With DFT (r2SCAN), we obtain for Mg2PdBi (Pmma) a DOS at the Fermi level of 0.38 per eV per atom.

Calculations on SrAg2RhF8 (P2/m, no. 10) with DFT (r2SCAN) yield a Fermi-level DOS projected onto Ag 4d orbitals (per eV per Ag atom) of 0.75, a Fermi-level DOS projected onto Sr 4d orbitals (per eV per Sr atom) of 0.008, a Fermi-level DOS projected onto Rh 4d orbitals (per eV per Rh atom) of 1.56 and a Fermi-level DOS projected onto F 2p orbitals (per eV per F atom) of 0.15.

With DFT (r2SCAN), we obtain for NaTiHg (P-1) a site magnetic moment (max.) of 0.89 Bohr magnetons, a magnetization of 0.00 T, an absolute spin polarisation at the Fermi level of 1 % and an energy gain of the FM state over the most stable alternative spin configuration of -17 meV per magnetic atom.

Calculations on HoRu3B2 (P6/mmm, no. 191) with DFT (r2SCAN) (remark: metallic, and in good metals electrons carry most of the heat) yield a Wiedemann–Franz estimate of κe at T = 300 K of 18 W/mK, a bulk-to-shear modulus ratio of 2.14, a speed of sound (longitudinal) of 6.11 km s⁻¹, a shear wave velocity of 3.28 km s⁻¹, a mean sound velocity vm of 3.66 km s⁻¹, a Debye temperature θD of 464 K and a lower limit of lattice thermal conductivity of 1.3 W/mK.

With hybrid DFT (HSE06), we obtain for beryllium diphosphide (P21/c, no. 14) a calculated electronic band gap of 1.77 eV.

With DFT (r2SCAN), we obtain for Ti3Ni4As4 (Pm) a stiffness matrix element C44 of 79.5 GPa, a stiffness matrix element C55 of 71.8 GPa, a stiffness matrix element C66 of 83.3 GPa, a stiffness matrix element C15 of 3.1 GPa, a stiffness matrix element C25 of 1.8 GPa and a stiffness matrix element C35 of 7.9 GPa.

With hybrid DFT (HSE06), we obtain for C20H14N2O2 (P21/c) a calculated lowest direct bandgap of 2.55 eV and a calculated band gap with SOC of 2.23 eV.

With DFT (r2SCAN), we obtain for Ag15In4Sn (P4/mmm) a ħω_p of 7.35 eV, a root mean square (RMS) electron velocity on the Fermi surface of 11.5 ×10⁵ m/s, a product of resistivity and mean free path of 11.0 ×10⁻¹⁶ Ω m², a lowest free-carrier plasma energy of 6.96 eV, a max. plasma freq. of 7.54 eV and an electrical resistivity times electron mean free path (ρ·λ) for transport along the best axis of 10.3 ×10⁻¹⁶ Ω m².

With DFT (r2SCAN), we obtain for sodium acid fluoride (R-3m, no. 166) an in-plane (ab) hole effective mass of 9.1 m_0 and a hole eff. mass (c direction) of 3.4 m_0.

With DFT (PBEsol), we obtain for ilmenite-type NaNbO3 (R-3) a lowest zone-center optical phonon frequency (negative if imaginary) of 158.5 cm^-1, a mean clamped-ion dielectric constant of 4.005, an orientationally averaged refractive index in the long-wavelength limit of 2.001 and a refractive index difference ne − no of -0.419.

Calculations on zinc-blende magnesium telluride (under biaxial strain of -1% in the (111) plane) with WC yield a volume of 33.0 Å³/atom. Measurements on unstrained MgTe (P63mc) find a volume of 33.00 Å³/atom (diffraction).

With DFT (r2SCAN), we obtain for La8NiIr5 (I-4, no. 82) a nickel electric field gradient (Vzz) of -6.58 ×10²¹ V/m², an EFG asymmetry parameter η at the Ni site of 0.00, an absolute value of the nuclear quadrupole coupling constant of nickel of 25.8 MHz and a position of the highest-frequency peak in the nickel NQR spectrum of 12.9 MHz.

With DFT (r2SCAN), we obtain for Mg2ZrAg3 (P4/mmm, no. 123) a mean net atomic charge of Mg from Bader analysis of 1.55 e, a mean net atomic charge of Zr from Bader analysis of 1.28 e and a mean net atomic charge of Ag from Bader analysis of -1.46 e.

With DFT (r2SCAN), we obtain for Pt2TiO6 (P42/mnm, no. 136) (temperature: 300) a κL,c(300 K) from DFT (r2SCAN) + phonon BTE of 33.89 W/mK.

With PET-OMAD-S (machine-learned potential), we obtain for TaNiCuAl (F-43m, no. 216) a bulk elastic modulus of 174 GPa.

With a hydrogen-like model (on r2SCAN's band mass), we obtain for a Li_i center in magnesium heptaboride (Imma, no. 74) (remark: a hydrogen-like estimate) a donor level below the CBM of 0.01 eV and a min(ET − EV, EC − ET) for the deepest defect level of 0.01 eV.

Calculations on ordered NiW0.5Mo0.5Se2Cl2 (P-6m2, no. 187) (temperature: 300) with r2SCAN+rVV10 yield a four-phonon contribution to the total scattering rate of heat-carrying phonons at 300 K (BTE, r2SCAN) of 3.8 % and a Λ at κ_cum/κL = 0.5 (r2SCAN phonon BTE, 300 K) of 77.0 nm.

Calculations on ScRhIrGa (F-43m, no. 216) with DFT (r2SCAN) yield a DOS at the Fermi level of 0.11 per eV per atom.

With DFT (r2SCAN), we obtain for the (10-14) surface of YHfN2 (R-3m) an adsorption energy of the undissociated NH3 molecule with the r²SCAN meta-GGA of -0.78 eV.

Calculations on NbNi6Ga (P-6m2, no. 187) with DFT (r2SCAN) yield a volume-normalized absorption cross section of a small nanosphere in water (400–700 nm) of 9.8 μm²/μm³ and a volume-normalized absorption cross section of a small nanosphere in water (700–1350 nm) of 3.1 μm²/μm³.

Calculations on Y2Ru2Ga (Immm) with HISS yield a bulk elastic modulus of 122 GPa.

With DFT (r2SCAN), we obtain for RbK2GdV2O8 (P-3m1, no. 164) a gadolinium 4f occupation number per atom of 7.1, a centroid of the occupied Gd 4f PDOS (E_VBM = 0) of -1.82 eV, a vanadium 3d occupation number per atom of 3.0, a centroid of the occupied V 3d PDOS (E_VBM = 0) of -2.72 eV, an oxygen 2p occupation number per atom of 4.9 and a centroid of the occupied O 2p PDOS (E_VBM = 0) of -1.63 eV.

With DFT (r2SCAN), we obtain for a random solid solution of GdAl0.75Sc0.25O3 (Pnma, no. 62) a volume of 10.9 Å³/atom.

Calculations on AlIn3N2PAs (P1, no. 1) (uniaxial strain ∥ [001]: -3%) with DFT (PBEsol) (remark: without LO-TO splitting) yield a highest-frequency Γ mode without LO–TO splitting of 665 cm^-1.

With DFT (PBEsol), we obtain for ordered In0.2Ga0.8Sb (R3m, no. 160) (+2.4% biaxial strain in (0001), no Poisson relaxation) a lowest zone-center optical phonon frequency (negative if imaginary) of 29.19 cm^-1.

With rev-vdW-DF2, we obtain for orthorhombic SiSe2 (Ibam) a net magnetization of 0.00 μB/atom.

Calculations on ordered Cs3AgBr1.5Cl0.5 (C2/m, no. 12) with r2SCAN+rVV10 yield a chlorine 3p occupation number per atom of 5.8 and a centroid of the occupied Cl 3p PDOS (E_VBM = 0) of -3.03 eV.

With r2SCAN+rVV10, we obtain for RbTlSnS3 (Cmcm, no. 63) a volume of 28.6 Å³/atom.

With r2SCAN+U, we obtain for ZnNiGeO4 (P4122, no. 91) a volume of 10.2 Å³/atom.

Calculations on HfPtZn11 (C2/m) with DFT (r2SCAN) yield a shortest Zn–Zn distance of 2.51 Å, a nearest-neighbour Pt–Zn distance of 2.53 Å and a nearest-neighbour Hf–Zn distance of 3.04 Å.

With DFT (PBEsol), we obtain for SrCaMgPAs (Cmc21, no. 36) (at a pressure of 1.5 GPa) a lowest zone-center optical phonon frequency (negative if imaginary) of 81.15 cm^-1.

With HSE06 + SOC, we obtain for CaLaON (P4/mmm, no. 123) a S (undoped, τ ∝ 1/DOS, 600 K) of -496 uV/K and a S (undoped, τ ∝ 1/DOS, 900 K) of -386 uV/K.